Values from experiment

formula, source, unit-cell volume
"Mo2C (orthorhombic beta phase, Pbcn, 12 atoms per cell, 300 K, Pbcn setting, powder XRD)", lab-measured, "148.6 Å³, or 12.38 Å³ per atom"
"Ag2W2O7 (P-1, Z = 2, diffraction)", lab-measured, "305.4 Å³, or 13.88 Å³ per atom"
"MgTePb2O6 (Fm-3m, Z = 4, diffraction)", lab-measured, "508.9 Å³, or 12.72 Å³ per atom"
"EuPtIn2 (Cmcm, Z = 4, X-ray diffraction)", lab-measured, "375.6 Å³, or 23.47 Å³ per atom"
"S2N (P42nm, 24 atoms per cell, single crystal, single-crystal X-ray diffraction)", lab-measured, "485.5 Å³, or 20.23 Å³ per atom"
"YRh2Si2 (I4/mmm, 10 atoms per cell, powder, X-ray diffraction)", lab-measured, "159.8 Å³, or 15.98 Å³ per atom"
"MgSiN2 (Pna21, 16 atoms per cell, 300 K, time-of-flight neutron powder diffraction)", lab-measured, "170.2 Å³, or 10.64 Å³ per atom"
"Fe (Im-3m, 2 atoms per cell, 300 K, diffraction)", lab-measured, "23.54 Å³, or 11.77 Å³ per atom"
"FeCr2O4 (spinel, Fd-3m, 56 atoms per cell)", lab-measured, "583.9 Å³, or 10.43 Å³ per atom"
"BaIrF6 (R-3, hexagonal axes, 24 atoms per cell, 293 K, diffraction)", lab-measured, "345 Å³, or 14.38 Å³ per atom"
"BaNd2CoO5 (Immm, 18 atoms per cell, diffraction)", lab-measured, "267.6 Å³, or 14.87 Å³ per atom"
"N2O3 (P212121, Z = 4, diffraction)", lab-measured, "283.5 Å³, or 14.18 Å³ per atom"
"TlBF4 (Pnma, Z = 4, diffraction)", lab-measured, "407.2 Å³, or 16.96 Å³ per atom"
"Ni2MgSn (L2_1, Fm-3m, 16 atoms per cell)", lab-measured, "227 Å³, or 14.19 Å³ per atom"
"Tm (hcp, P63/mmc, 2 atoms per cell, X-ray diffraction)", lab-measured, "59.81 Å³, or 29.90 Å³ per atom"
"BaTiO3 (P4mm, 5 atoms per cell, powder, 295 K, XRD peak positions)", lab-measured, "64.18 Å³, or 12.84 Å³ per atom"